Simulation summary

Within r²SCAN, Hf5Ga2C3 (R-3m) is found to have an isochoric heat capacity (50 K) of 59 J/(mol K), an isochoric heat capacity (100 K) of 125 J/(mol K), an isochoric heat capacity (200 K) of 180 J/(mol K), an isochoric heat capacity (298 K) of 207 J/(mol K), an isochoric heat capacity (600 K) of 236 J/(mol K) and an isochoric heat capacity (1000 K) of 244 J/(mol K).
ScGeNbO6 (P42nm) was studied in r²SCAN, where its isochoric heat capacity (50 K) equals 15.3 J/(mol K), its isochoric heat capacity (100 K) equals 54.9 J/(mol K), its isochoric heat capacity (200 K) equals 125.1 J/(mol K), its isochoric heat capacity (298 K) equals 164.7 J/(mol K), its isochoric heat capacity (600 K) equals 206.1 J/(mol K) and its isochoric heat capacity (1000 K) equals 217.8 J/(mol K).
NbNiAl (I4mm) was studied in r²SCAN, where its energy above hull equals 51 meV/atom, its cohesive energy equals 5.34 eV/atom, its states at Fermi level equals 0.54 per eV per atom, its unenhanced Sommerfeld coefficient equals 3.78 mJ/(mol K²) and its density equals 7.05 g/cm³.
Within r²SCAN, Ca2Pd4Zn3 (Cmce) is found to have an energy above hull of 5 meV/atom, a cohesive energy of 3.44 eV/atom, a states at Fermi level of 0.31 per eV per atom, an unenhanced Sommerfeld coefficient of 6.57 mJ/(mol K²) and a density of 7.33 g/cm³.
PS2 (C2) was studied in r2SCAN+rVV10, where its vibrational entropy (50 K) equals 11.1 J/(mol K), its vibrational entropy (100 K) equals 27.9 J/(mol K), its vibrational entropy (200 K) equals 58.5 J/(mol K), its vibrational entropy (298 K) equals 82.5 J/(mol K), its vibrational entropy (600 K) equals 130.2 J/(mol K) and its vibrational entropy (1000 K) equals 167.7 J/(mol K).
Within r²SCAN, M-type GdTaO4 (C2/c) is found to have a volume at 300 K of 12.77 Å³/atom, a density at 300 K of 8.72 g/cm³, a static bulk modulus of 156 GPa, a bulk modulus at 0 K of 152 GPa, a bulk modulus at 300 K of 148 GPa and a heat capacity at constant pressure at 300 K of 116.4 J/(mol K). Experimentally, GdTaO4 (P2/c) has a volume of 12.61 Å³/atom (diffraction).
Within r2SCAN, harmonic, HfNb3C4 (R-3m) is found to have a ratio of the lowest phonon gap's upper edge to its lower (1 if there is no gap) by r2SCAN of 2.05, a zero-point energy by r2SCAN of 69.6 meV per atom, a vibrational entropy at 298 K by r2SCAN of 148.0 J/(mol K) and a harmonic heat capacity per volume at 298 K by r2SCAN of 2.672 MJ/(m³·K).
Within r²SCAN, Sc$_{5}$Fe$_{2}$Ag (I4/mcm) is found to have an energy above hull of 78 meV/atom, a cohesive energy of 4.10 eV/atom, a states at Fermi level of 0.87 per eV per atom, an unenhanced Sommerfeld coefficient of 16.48 mJ/(mol K²) and a density of 4.60 g/cm³.
Within r2SCAN+rVV10, Y$_{8}$GeTe$_{4}$Se$_{3}$ (R$\bar{3}$m) is found to have an energy above hull of 13 meV/atom, a cohesive energy of 5.30 eV/atom, a states at Fermi level of 0.40 per eV per atom, an unenhanced Sommerfeld coefficient of 15.2 mJ/(mol K²), a density of 5.99 g/cm³ and a formation energy with spin-orbit coupling of -1.740 eV/atom.
Within PBEsol+DMFT, NiAu$_{2}$Zn (Pmmm) is found to have an electronic heat capacity coefficient γ of 7.664 mJ/(mol K²).
CuFe$_{5}$O$_{8}$ (F$\bar{4}$3m) was studied in r2SCAN+U, where its isochoric heat capacity (50 K) equals 32 J/(mol K), its isochoric heat capacity (100 K) equals 101 J/(mol K), its isochoric heat capacity (200 K) equals 216 J/(mol K), its isochoric heat capacity (298 K) equals 274 J/(mol K), its isochoric heat capacity (600 K) equals 328 J/(mol K) and its isochoric heat capacity (1000 K) equals 342 J/(mol K).
Within r²SCAN, PdPt$_{15}$Cu$_{4}$ (P4/mmm) is found to have an energy above hull of 0.0 meV/atom, a cohesive energy of 5.36 eV/atom, a states at Fermi level of 0.85 per eV per atom, an unenhanced Sommerfeld coefficient of 40.0 mJ/(mol K²), a density of 18.73 g/cm³ and a formation energy with spin-orbit coupling of -0.106 eV/atom.
CaAg$_{2}$Au$_{4}$ (I4/mmm) was studied in r²SCAN, where its energy above hull equals 6 meV/atom, its cohesive energy equals 3.45 eV/atom, its states at Fermi level equals 0.33 per eV per atom, its unenhanced Sommerfeld coefficient equals 5.46 mJ/(mol K²), its density equals 12.65 g/cm³ and its formation energy with spin-orbit coupling equals -0.374 eV/atom.
tetragonal Nb$_{4}$N$_{3}$ was studied in r²SCAN, where its heat capacity at constant pressure at 300 K equals 142.8 J/(mol K), its specific heat at 300 K equals 0.345 J/(g K) and its electrons part of heat capacity equals 2.1 J/(mol K).
Within PBEsol+DMFT, a freestanding sheet of Zr$_{3}$NbSe$_{8}$ (R$\bar{3}$m) (number of layers: 1) is found to have an electronic heat capacity coefficient γ of 17.46 mJ/(mol K²).
La$_{2}$ScIr$_{4}$Si$_{3}$ (P$\bar{4}$m2) was studied in r²SCAN, where its energy above hull equals 38 meV/atom, its cohesive energy equals 6.53 eV/atom, its states at Fermi level equals 0.47 per eV per atom, its unenhanced Sommerfeld coefficient equals 11.1 mJ/(mol K²), its density equals 10.61 g/cm³ and its formation energy with spin-orbit coupling equals -1.081 eV/atom.
Within r²SCAN, NiCu$_{4}$Zn$_{4}$ (I4/mmm) is found to have an energy above hull of 30 meV/atom, a cohesive energy of 3.01 eV/atom, a states at Fermi level of 0.34 per eV per atom, an unenhanced Sommerfeld coefficient of 7.29 mJ/(mol K²) and a density of 8.72 g/cm³.
Cr2Ni9Rh (P4/mmm) was studied in r²SCAN, where its energy above hull equals 64 meV/atom, its cohesive energy equals 4.49 eV/atom, its states at Fermi level equals 1.08 per eV per atom, its unenhanced Sommerfeld coefficient equals 30.5 mJ/(mol K²) and its density equals 9.01 g/cm³.
Ni2InTe (Pbcm) was studied in PBEsol+DMFT, where its electronic heat capacity coefficient γ equals 8.120 mJ/(mol K²).
Within r2SCAN, harmonic, at constant volume, Ca5Al6O14 (Cmc21) is found to have a harmonic heat capacity at 298 K by r2SCAN of 440 J/(mol K).
Within r²SCAN, ZnInGaO$_{4}$ (Cmcm) is found to have a vibrational entropy (50 K) of 9.8 J/(mol K), a vibrational entropy (100 K) of 37.1 J/(mol K), a vibrational entropy (200 K) of 94.5 J/(mol K), a vibrational entropy (298 K) of 143.5 J/(mol K), a vibrational entropy (600 K) of 249.2 J/(mol K) and a vibrational entropy (1000 K) of 333.9 J/(mol K).
Ti8Ga2C3N3 (P-3m1) was studied in r²SCAN, where its energy above hull equals 15 meV/atom, its cohesive energy equals 6.31 eV/atom, its states at Fermi level equals 0.34 per eV per atom, its unenhanced Sommerfeld coefficient equals 12.6 mJ/(mol K²) and its density equals 5.40 g/cm³.
Within r2SCAN, quasi-harmonic to first order, at constant pressure, with the electrons' part, if any, scheelite-type YAsO$_{4}$ is found to have a heat capacity at constant pressure at 300 K by r2SCAN of 109.8 J/(mol K). Experiment gives YAsO4 (I41/amd) a heat capacity of 120.75 J/(mol K) (single crystal, 298.15 K).
Within PBEsol+DMFT, Pd4Ag (R-3m) is found to have an electronic heat capacity coefficient γ of 21.275 mJ/(mol K²).
Li$_{2}$Au$_{4}$AlSn (R$\bar{3}$m) was studied in r²SCAN, where its energy above hull equals 1 meV/atom, its cohesive energy equals 3.42 eV/atom, its states at Fermi level equals 0.26 per eV per atom, its unenhanced Sommerfeld coefficient equals 4.96 mJ/(mol K²), its density equals 11.79 g/cm³ and its formation energy with spin-orbit coupling equals -0.461 eV/atom.
Within PBEsol+DMFT, a (10$\bar{1}$0)-oriented film of Ti$_{6}$SnSb$_{2}$ (roughly 12 angstroms thick, using the ordered phase's crystallographic axes, outermost titanium atoms replaced by zirconium) is found to have an electronic heat capacity coefficient γ of 39.231 mJ/(mol K²).
CaWO4 (I41/a) was studied in PET-OMAD-S (machine-learned potential), where its lowest optical phonon at the zone centre (negative if imaginary) equals 70.75 cm⁻¹, its mean linear thermal expansion coefficient at 300 K equals 9.964 10⁻⁶/K, its mean Grüneisen parameter at 300 K equals 0.985, its heat capacity at constant pressure at 300 K equals 114.96 J/(mol K) and its entropy at 298.15 K equals 131.52 J/(mol K). Measurements on it find a linear thermal expansion coefficient of 14.1 10⁻⁶/K (scheelite, polycrystal, 298 to 1123 K, dilatometry), a Grüneisen parameter of 1.13 (tetragonal, 295 K, Hill average of single-crystal elastic constants), a heat capacity of 114.14 J/(mol K) (single crystal, 298 K) and a standard entropy of 126 J/(mol K) (tetragonal).
Ni$_{2}$AuZn (I4/mmm) was studied in PBEsol+DMFT, where its electronic heat capacity coefficient γ equals 11.840 mJ/(mol K²).
Within r2SCAN+rVV10, Ni$_{2}$AsTe$_{2}$ (P6$_{3}$/mmc) is found to have an energy above hull of 10 meV/atom, a cohesive energy of 3.84 eV/atom, a states at Fermi level of 0.58 per eV per atom, an unenhanced Sommerfeld coefficient of 6.80 mJ/(mol K²), a density of 7.47 g/cm³ and a formation energy with spin-orbit coupling of -0.262 eV/atom.
Rb$_{2}$Cd$_{3}$SnP$_{4}$ (Cm) was studied in r2SCAN+rVV10, where its energy above hull equals 1 meV/atom, its cohesive energy equals 2.69 eV/atom, its states at Fermi level equals 0.04 per eV per atom, its unenhanced Sommerfeld coefficient equals 0.9 mJ/(mol K²), its density equals 4.65 g/cm³ and its formation energy with spin-orbit coupling equals -0.359 eV/atom.
Zr-Ti amorphous alloy (37 at.% Ti, balance Zr) was studied in r²SCAN (remark: a learned potential made the glass; some cells are partly ordered), where its vibrational entropy at 300 K equals 4.50 k_B per atom and its zero-point energy equals 26.9 meV/atom.
Within PBEsol+DMFT, the (100) surface of Co2Cu5 (C2/m) (4.1 Å film) is found to have an electronic heat capacity coefficient γ of 140.98 mJ/(mol K²).